Computed values

With GFN1-xTB (tight binding), we obtain for SiC (P-6m2) (-1.5% biaxial strain in the (0001) plane, other dimensions held) a lowest Γ-point phonon frequency excluding acoustic modes (imaginary reported as negative) of 12.25 cm^-1.
Calculations on Li3NbO4 (Pmmn) with DFT (LDA) yield a mass per unit volume of 3.70 g cm⁻³.
With PET-OMat-S (machine-learned potential), we obtain for BeWO4 (F-43m) a lowest Γ-point phonon frequency excluding acoustic modes (imaginary reported as negative) of 45.54 cm^-1.
Calculations on Pt2Cu7Al7 (C2/m) with DFT (r2SCAN) yield a formation energy from the elements of -0.41 eV/atom.
With hybrid DFT (HSE06), we obtain for CrVO4 (I41md) a formation energy from the elements of -2.28 eV/atom.
With DFT (r2SCAN), we obtain for KTlO2 (R-3m) a mass per unit volume of 7.28 g cm⁻³, an energy above the lowest-energy combination of other phases of -131 meV per atom and a cohesive energy of 3.34 eV/atom.
Measurements on V3S4 (C2/m) find a volume of 15.62 Å³/atom (diffraction). Calculations on V3S4 (C2/m) with DFT (PBE) yield a mean atomic volume of 15.5 A^3/atom.
Calculations on fluorite-type LuH2 (Fm-3m) (+2.25% biaxial strain in the (001) plane, other dimensions held) with vdW-DF-cx yield a lowest Γ-point phonon frequency excluding acoustic modes (imaginary reported as negative) of 922.1 cm^-1.